{"compound": "LaGeSbO6", "space_group": "P312", "method": "DFT-r2SCAN", "lattice thermal conductivity along the a axis at 300 K from the Boltzmann transport equation with r2SCAN [W/(m·K)]": 10.05, "κph(300 K) parallel to b from the Peierls–Boltzmann equation at the r²SCAN level [W/(m·K)]": 10.05, "lattice thermal conductivity along [001] at 300 K obtained by solving the BTE with r2SCAN force constants [W/(m·K)]": 7.56, "MFP below which phonons contribute 50% of κ_lat at 300 K (r²SCAN, BTE) [nm]": 30.2, "mean κ_lat at 300 K with no phonon–isotope scattering (r2SCAN phonon BTE) [W/(m·K)]": 9.28, "four-phonon contribution to the total scattering rate of heat-carrying phonons at 300 K (BTE, r2SCAN) [%]": 4.0}
{"compound": "cubic LaBi (100) on hexagonal WN (10-10)", "method": "r2SCAN+rVV10", "separation work [J m-2]": 1.15, "shortest nearest-neighbour distance across the interface [Å]": 2.63, "work function difference (LaBi minus WN) [eV]": -1.32}
{"compound": "Lu6Pb3O2", "space_group": "I4/mmm", "method": "MACE-MPA-0 (machine-learned potential)", "wavenumber of the lowest-lying optical phonon at the Brillouin zone centre (negative if imaginary) [cm^-1]": 32.42}
{"compound": "Hf2ZrO", "space_group": "Pnna", "method": "DFT-r2SCAN", "orbital-resolved DOS at EF for Hf 5d (eV⁻¹ per Hf atom)": 0.48, "orbital-resolved DOS at EF for Zr 4d (eV⁻¹ per Zr atom)": 0.50, "orbital-resolved DOS at EF for O 2p (eV⁻¹ per O atom)": 0.030}
{"compound": "Sc5PdPt2", "space_group": "Pbam", "method": "DFT-r2SCAN", "Im ε_inter at ħω = 0.5 eV": 64, "Im ε_inter at ħω = 0.75 eV": 40, "Im ε_inter at ħω = 1 eV": 34, "Im ε_inter at ħω = 1.25 eV": 30, "Im ε_inter at ħω = 1.5 eV": 24, "Im ε_inter at ħω = 2 eV": 14}
{"compound": "K2CoSnO4", "space_group": "I-4", "method": "r2SCAN+U", "volume magnetization μ0M [T]": 0.27}
{"compound": "ordered SrSe0.75S0.25", "space_group": "P4/mmm", "system": "point defect Va_{S}", "method": "r2SCAN+rVV10 with HSE06 band edges", "remark": "further charges may be stable", "(+/2+) charge transition level above the VBM [eV]": 1.36, "(+/2+) charge transition level below the CBM [eV]": 1.74, "(0/+) charge transition level above the VBM [eV]": 2.61, "(0/+) charge transition level below the CBM [eV]": 0.49}
{"compound": "NiCuGe", "space_group": "P63/mmc", "system": "(10-13) surface, no spin", "method": "DFT-r2SCAN", "specific surface energy [J m-2]": 1.11}
{"compound": "SrMgIn2Zn2", "space_group": "P-3m1", "method": "DFT-PBEsol", "wavenumber of the lowest-lying optical phonon at the Brillouin zone centre (negative if imaginary) [cm^-1]": 44.39}
{"compound": "Cmc21 Rb2Se3(110) on P63/mmc InSe(0001)", "method": "r2SCAN+rVV10 with HSE06 band edges", "valence band offset ΔEv (positive if lower in InSe) [eV]": 0.82, "conduction band offset ΔEc (positive if lower in InSe) [eV]": 1.24}
{"compound": "Hf2SnO6", "space_group": "P2_1/c", "method": "r2SCAN+rVV10", "E_f [eV per atom]": -3.19}
{"compound": "Sc4Ru2CuSn", "space_group": "R-3m", "method": "DFT-r2SCAN", "Im ε_inter at ħω = 0.5 eV": 74, "Im ε_inter at ħω = 0.75 eV": 45, "Im ε_inter at ħω = 1 eV": 37, "Im ε_inter at ħω = 1.25 eV": 24, "Im ε_inter at ħω = 1.5 eV": 15, "Im ε_inter at ħω = 2 eV": 13}
{"compound": "antiperovskite La3PbC", "method": "DFT-r2SCAN", "phonon cutoff energy [meV]": 49}
{"compound": "MgHg2Te3", "space_group": "Cc", "method": "DFT-HSE06", "calculated direct band gap [eV]": 1.05}
{"compound": "NaMgTeI", "space_group": "P3m1", "method": "r2SCAN+rVV10", "5s orbital population per Te atom (occupied states)": 1.8, "centre of gravity of the occupied Te 5s states with respect to the top of the valence band [eV]": -9.69, "5p orbital population per Te atom (occupied states)": 5.3, "centre of gravity of the occupied Te 5p states with respect to the top of the valence band [eV]": -1.13, "5p orbital population per I atom (occupied states)": 5.7, "centre of gravity of the occupied I 5p states with respect to the top of the valence band [eV]": -1.70}
{"compound": "La4RhAu3", "space_group": "Pmm2", "method": "DFT-r2SCAN", "second-order elastic constant C11 [GPa]": 85.5, "second-order elastic constant C12 [GPa]": 53.0, "second-order elastic constant C13 [GPa]": 62.1, "second-order elastic constant C22 [GPa]": 92.7, "second-order elastic constant C23 [GPa]": 66.3, "second-order elastic constant C33 [GPa]": 108}
{"compound": "LaCoInO5", "space_group": "R-3", "method": "r2SCAN+U", "atomic volume [A^3/atom]": 12.0}
{"compound": "Sr6Co2RuO12", "space_group": "C2/m", "method": "r2SCAN+U", "3d orbital population per Co atom (occupied states)": 7.0, "centre of gravity of the occupied Co 3d states with respect to the Fermi energy [eV]": -3.48, "4d orbital population per Ru atom (occupied states)": 5.5, "centre of gravity of the occupied Ru 4d states with respect to the Fermi energy [eV]": -4.29, "2p orbital population per O atom (occupied states)": 5.1, "centre of gravity of the occupied O 2p states with respect to the Fermi energy [eV]": -2.31}
{"compound": "MnZr4(PO4)6", "space_group": "R-3", "method": "r2SCAN+U shifted to the HSE06 gap", "no(589 nm)": 1.69, "n (E ∥ c, λ = 589 nm)": 1.70}
{"compound": "YMg2Ag2", "space_group": "I4/mmm", "method": "DFT-r2SCAN", "remark": "elastically unstable", "second-order elastic constant C11 [GPa]": 60.4, "second-order elastic constant C12 [GPa]": 65.6, "second-order elastic constant C13 [GPa]": 54.0, "second-order elastic constant C33 [GPa]": 98.2, "second-order elastic constant C44 [GPa]": 24.7, "second-order elastic constant C66 [GPa]": 38.4}
{"compound": "YRhCoP2", "space_group": "I-4m2", "method": "DFT (LDA)", "remark": "not the ground state", "E_f [eV per atom]": -1.15}
{"compound": "RbNaCdSe2", "space_group": "P3m1", "method": "r2SCAN+rVV10", "energy separation ΔE to the next valence band [eV]": 0.00}
{"compound": "cubic Ir2P (111) contact to hexagonal WSe2 (0001)", "method": "r2SCAN+rVV10 with HSE06 band edges", "remark": "this method failed a lab check: a barrier's change between two metals on one substrate", "ΦBn [eV]": 0.69, "ΦBp [eV]": 0.72}
{"compound": "Ce2Co3Si5", "space_group": "Ibam", "method": "DFT-r2SCAN", "remark": "metallic, and in good metals electrons carry most of the heat", "B/G": 1.59, "longitudinal acoustic velocity [km s⁻¹]": 6.38, "transverse sound velocity [km s⁻¹]": 3.73, "average speed of sound [km s⁻¹]": 4.14, "Debye temp. [K]": 498, "minimal lattice thermal conductivity (k_min) [W/(m·K)]": 1.3}
{"compound": "Pnma TiSi(001) on P-3m1 ZrSe2(0001)", "method": "r2SCAN+rVV10", "remark": "this method failed a lab check: work of separation", "separation work [J m-2]": 0.92}
{"compound": "W3O6(P2O7)", "space_group": "P2_1/m", "observed": "W3O6(P2O7) (Pnma): volume 13.77 Å³/atom (diffraction)", "method": "r2SCAN+U", "atomic volume [A^3/atom]": 13.9}
{"compound": "Mg2HfFeRh4", "space_group": "P4/mmm", "method": "DFT-r2SCAN", "Im ε_inter at ħω = 3 eV": 16, "Im ε_inter at ħω = 5 eV": 9.1}
{"compound": "Co2Rh", "space_group": "Cm", "method": "DFT-r2SCAN", "shortest Co–Co bond length [Å]": 2.48, "NN Co–Rh separation [Å]": 2.51}
{"compound": "GaGeMoO6", "space_group": "P4_2nm", "method": "r2SCAN+U", "B0 [GPa]": 247}
{"compound": "Zr2BiS", "space_group": "R3m", "method": "DFT-r2SCAN", "g(EF) [per eV per atom]": 0.59}
{"compound": "GaSb–GaAsSb (Sb content 56.25%) heterointerface on GaAs0.4375Sb0.5625(001)", "method": "HSE06 + SOC", "conduction band offset ΔEc (positive if lower in GaSb) [eV]": -0.384, "valence band offset ΔEv (positive if lower in GaAs0.4375Sb0.5625) [eV]": 0.393, "calculated band gap of GaSb [eV]": 0.666, "calculated band gap of GaAs0.4375Sb0.5625 [eV]": 0.675}
{"compound": "Cd4HgZnTe6", "space_group": "P3m1", "method": "DFT-PBEsol", "G_VRH [GPa]": 14.95, "aggregate Young's modulus Y (VRH) [GPa]": 40.18, "elastic tensor component C11 [GPa]": 63.01, "elastic tensor component C12 [GPa]": 34.54, "elastic tensor component C13 [GPa]": 28.37}